1. ThPdPt2 (Cmcm): DFT (r2SCAN) theoretical density 16.18 g/cc, cohesive energy Ec 6.47 eV atom⁻¹, Fermi-level density of states 0.21 per eV per atom
2. AlCrO3 (R-3): r2SCAN+rVV10 maximum local magnetic moment 2.37 μ_B, saturation magnetisation μ_0M_s 0.00 T, energy gain of the FM state over the most stable alternative spin configuration -100 meV per magnetic atom
3. α-LiAlO2: rigid-ion Morse (force field) lowest q = 0 optical phonon frequency ν_opt (minus sign if imaginary) 298.1 1/cm
4. CsLaTe2 (R-3m): DD-RSH-CAM with spin-orbit coupling calculated Eg^dir − Eg (DD-RSH-CAM) 0.59 eV
5. CaMg2Cl6, 2D form: DFT (r2SCAN) IP 8.61 eV
6. Ba2TbSbO6 (Fm-3m): DFT (r2SCAN) volume per atom 15.1 A^3/atom; vs measured: volume = 15.09 Å³/atom (diffraction)
7. GdRh3C (Pm-3m): DFT (r2SCAN) (remark: the magnetic order is undecided) maximum local magnetic moment 7.02 μ_B, saturation magnetisation μ_0M_s 1.13 T, magnitude of the spin polarisation of the Fermi-level density of states 5 %, energy gain of the FM state over the most stable alternative spin configuration -4 meV per magnetic atom; vs measured: saturation moment per atom = 1.402 μB (cubic perovskite, powder, in a saturating field, SQUID magnetometry)
8. TiGaAlGe (I-4m2): DFT (r2SCAN) bulk modulus 116 GPa
9. AlSiS4 (C2/m): PBEsol, quasi-harmonic to first order direction-averaged linear CTE at 300 K from PBEsol 6.5 10⁻⁶/K, PBEsol mean coefficient of linear thermal expansion (CLTE) between 300 and 1000 K 7.6 10⁻⁶/K, mode-averaged Grüneisen parameter at 300 K calculated with the PBEsol functional 0.42
10. Ni2Mn5O12 (P-1): DFT (PBE) formation energy from the elements -1.47 eV atom⁻¹
11. cubic YOF (F-43m): DFT (r2SCAN) theoretical density 5.28 g/cc, energy relative to competing phases 47 meV per atom, cohesive energy Ec 6.78 eV atom⁻¹; vs measured: YOF (phase not stated): density = 5.18 g/cm³
12. CaAl2Se4 (R-3m): HSEsol calculated smallest direct band-gap energy Eg,dir 1.65 eV, theoretical density 3.79 g/cc
13. CaCu5-type YCu5: PET-OMAD-S (machine-learned potential) volume per atom 14.3 A^3/atom; vs measured: volume = 14.76 Å³/atom (diffraction)
14. Ta2Si (I4/mcm), +2% biaxial strain in the (110) plane: DFT (PBEsol) EPC constant λ 0.413, 300 K electron mean free path 4.540 nm
15. Rb2NaYI6 (Fm-3m): r2SCAN+rVV10 formation energy from the elements -1.60 eV atom⁻¹
16. BN (P-6m2), 2D form, 1 monolayer: rev-vdW-DF2 cleaving energy 0.36 J/m^2